PBE predicts that KBaYCl6 (P-31c) has a volume of 34.8 Å³ per atom.
PBEsol gives bcc elemental potassium a volume of 71.0 Å³ per atom. When K (Im-3m) is measured, the volume is 71.77 Å³/atom (66 K, diffraction).
PBE predicts that Al₅CuMoW (P4/mmm) has a volume of 14.8 Å³ per atom.
r²SCAN+rVV10 gives Rh₂Te₄Ti (C2/m) a volume of 23.3 Å³ per atom.
PBE predicts that rubidium iodate (R3m) has a volume of 20.0 Å³ per atom. Experimentally, RbIO3 (Pm-3m) has a volume of 18.47 Å³/atom (diffraction).
PET-OMAD-S (machine-learned potential) gives zinc blende indium monoantimonide (F4̄3m) a volume of 34.6 Å³ per atom. Measurements on InSb (F-43m) find a volume of 34.12 Å³/atom (diffraction).
PBEsol gives InN₃Sc₂ (I4/mmm) ((001) in-plane biaxial strain of -0.75%) a volume of 11.6 Å³ per atom.
rSCAN gives beryllium telluride (F4̄3m) a volume of 22.6 Å³ per atom.
r²SCAN+rVV10 gives As₆Mg₇Sr₂ (P2/m) a volume of 24.4 Å³ per atom.
PBEsol predicts that ordered Hf₀.₅Zr₀.₅C (P4/mmm) has a volume of 12.5 Å³ per atom.
r2SCAN predicts that CMo₂Si (P6̄m2) has a volume of 12.5 Å³ per atom.
r²SCAN+U predicts that BaFe₄O₇ (P312) has a volume of 13.3 Å³ per atom. As measured, BaFe4O7 (P63/m) has a volume of 13.27 Å³/atom (diffraction).
r2SCAN predicts that antifluorite dilithium selenide has a volume of 17.9 Å³ per atom. Experimentally, it has a volume of 18.05 Å³/atom (diffraction).
r2SCAN gives FeSi₃U₄ (I4/mcm) a volume of 18.7 Å³ per atom.
r2SCAN predicts that F₆FeMn (C2/c) has a volume of 17.2 Å³ per atom.
r2SCAN predicts that CrFe₂Se₄ (P1̄) has a volume of 19.7 Å³ per atom.
r2SCAN gives K₂O₃Pb₂ (R3̄m) a volume of 22.7 Å³ per atom. As measured, K2O3Pb2 (I213) has a volume of 21.31 Å³/atom (diffraction).
r2SCAN gives RhSi3P3 (R3m) a volume of 17.0 Å³ per atom.
rigid-ion Morse (force field) predicts that alpha-dilithium oxide (at 2.5 gigapascals) has a volume of 8.1 Å³ per atom. Experimentally, Li2O (Fm-3m) at ambient pressure has a volume of 8.26 Å³/atom (diffraction).
r²SCAN+rVV10 predicts that CaBiBrCl (R-3m) has a volume of 32.8 Å³ per atom.
PBE gives CsRbSe (Pnma) a volume of 48.0 Å³ per atom.
r2SCAN predicts that B₆IrReW (Cm) has a volume of 9.3 Å³ per atom.
r²SCAN+rVV10 gives F₈PbPd (P1̄) a volume of 12.8 Å³ per atom.
rev-vdW-DF2 predicts that Cl₂I₆Si₃ (C2) has a volume of 37.0 Å³ per atom.